{"compound": "Mg4CrSTe4", "space_group": "I-4", "method": "DFT-r2SCAN", "average volume per atom [Å^3/atom]": 30.5}
{"compound": "SrTiSi2O7", "space_group": "Cmcm, orthorhombic", "method": "DFT-r2SCAN", "average volume per atom [Å^3/atom]": 12.5}
{"compound": "Hf2PtCu", "space_group": "P21/m", "method": "DFT-r2SCAN", "average volume per atom [Å^3/atom]": 17.8}
{"compound": "CuBO2", "space_group": "I-42d, tetragonal", "method": "r2SCAN+U", "average volume per atom [Å^3/atom]": 8.1}
{"compound": "La2VN3", "space_group": "C2/c", "method": "DFT-r2SCAN", "average volume per atom [Å^3/atom]": 15.2}
{"compound": "Ca2VN3", "space_group": "C2/c", "method": "DFT-r2SCAN", "average volume per atom [Å^3/atom]": 14.0, "lab value": "volume = 14.09 Å³/atom (293 K, diffraction)"}
{"compound": "LaNiAs", "space_group": "I41md, tetragonal", "method": "SevenNet-0 (machine-learned potential)", "average volume per atom [Å^3/atom]": 20.9}
{"compound": "GaSn", "space_group": "C2/m, monoclinic", "method": "DFT-PBEsol", "average volume per atom [Å^3/atom]": 22.7}
{"compound": "Cu2Ti2O5", "space_group": "C2/m, monoclinic", "method": "DFT-r2SCAN", "average volume per atom [Å^3/atom]": 11.8}
{"compound": "TiIr", "space_group": "Cmmm, orthorhombic", "method": "DFT-r2SCAN", "average volume per atom [Å^3/atom]": 14.8, "lab value": "TiIr (P4/mmm): volume = 15.21 Å³/atom (diffraction)"}
{"compound": "ordered Rb1.5Li0.5SeO3", "space_group": "P-3m1, trigonal", "method": "DFT-r2SCAN", "average volume per atom [Å^3/atom]": 18.6}
{"compound": "niobium", "space_group": "Fddd, orthorhombic", "method": "MEAM (force field)", "remark": "doubtful: it relaxed to a cell whose proportions differ from the given one's by over 8%", "average volume per atom [Å^3/atom]": 18.0, "lab value": "Nb (Im-3m): volume = 17.98 Å³/atom (diffraction)"}
{"compound": "B2 TaRu", "space_group": "Pm-3m", "system": "at 4.5 GPa", "method": "PET-OMAD-S (machine-learned potential)", "average volume per atom [Å^3/atom]": 15.2, "lab value": "TaRu (Pm-3m) at ambient pressure: volume = 16.19 Å³/atom (diffraction)"}
{"compound": "MgCdZn5O7", "space_group": "R3m, rhombohedral", "method": "MACE-MPA-0 (machine-learned potential)", "average volume per atom [Å^3/atom]": 13.0}
{"compound": "BaTeO2F4", "space_group": "P1, triclinic", "method": "DFT-r2SCAN", "average volume per atom [Å^3/atom]": 14.8}
{"compound": "CaMg5", "space_group": "F-43m, cubic", "method": "DFT-r2SCAN", "average volume per atom [Å^3/atom]": 25.8}
{"compound": "C7H4F2Se", "space_group": "P21/m", "method": "rVV10", "average volume per atom [Å^3/atom]": 13.4}
{"compound": "Ag6PtCl12", "space_group": "R-3, rhombohedral", "method": "r2SCAN+rVV10", "average volume per atom [Å^3/atom]": 22.6}
{"compound": "K2ZnSe2", "space_group": "Immm, orthorhombic", "method": "DFT-r2SCAN", "average volume per atom [Å^3/atom]": 28.3}
{"compound": "plutonium monosilicide", "space_group": "Pnma, orthorhombic", "method": "MACE-MPA-0 (machine-learned potential)", "average volume per atom [Å^3/atom]": 21.9, "lab value": "volume = 21.85 Å³/atom (diffraction)"}
{"compound": "CaCuCo2F8", "space_group": "Cmmm, orthorhombic", "method": "r2SCAN+U", "average volume per atom [Å^3/atom]": 12.7}
{"compound": "Hf2Sn3Te10", "space_group": "P-3m1", "system": "+1% biaxial strain in the (0001) plane", "method": "r2SCAN+D3(BJ)", "average volume per atom [Å^3/atom]": 32.3}
{"compound": "ZrTaNbSb", "space_group": "I4/mmm, tetragonal", "method": "DFT-r2SCAN", "average volume per atom [Å^3/atom]": 19.9}
{"compound": "ordered Sr0.8Ca0.2Cl2", "space_group": "Immm, orthorhombic", "method": "DFT-r2SCAN", "average volume per atom [Å^3/atom]": 27.8}
{"compound": "ZrTeS4", "space_group": "P2/m, monoclinic", "method": "r2SCAN+D3(BJ)", "average volume per atom [Å^3/atom]": 23.8}
{"compound": "Cs4CrGeBr12", "space_group": "R-3m, rhombohedral", "method": "DFT-PBEsol", "average volume per atom [Å^3/atom]": 32.9}
{"compound": "InGaO", "space_group": "Pmma, orthorhombic", "method": "DFT-r2SCAN", "average volume per atom [Å^3/atom]": 18.4}
{"compound": "ferroelectric lithium tantalate", "method": "PET-OMAD-S (machine-learned potential)", "average volume per atom [Å^3/atom]": 10.5, "lab value": "volume = 10.57 Å³/atom (293 K, diffraction)"}
{"compound": "Ge2S3H2", "space_group": "R-3, rhombohedral", "system": "at 6 gigapascals", "method": "MACE-MPA-0+D3(BJ) (machine-learned potential)", "average volume per atom [Å^3/atom]": 16.1}
{"compound": "Pd3Ag2", "space_group": "P4/mmm", "system": "-1% biaxial strain in the (001) plane", "method": "EAM (force field)", "average volume per atom [Å^3/atom]": 15.4}
{"compound": "Ti5Sb3P", "space_group": "P63/mcm", "method": "DFT-r2SCAN", "average volume per atom [Å^3/atom]": 17.6}
{"compound": "CdGa2O4", "space_group": "P-42m", "system": "-1.2% biaxial strain in the (001) plane", "method": "DFT-PBEsol", "average volume per atom [Å^3/atom]": 13.8}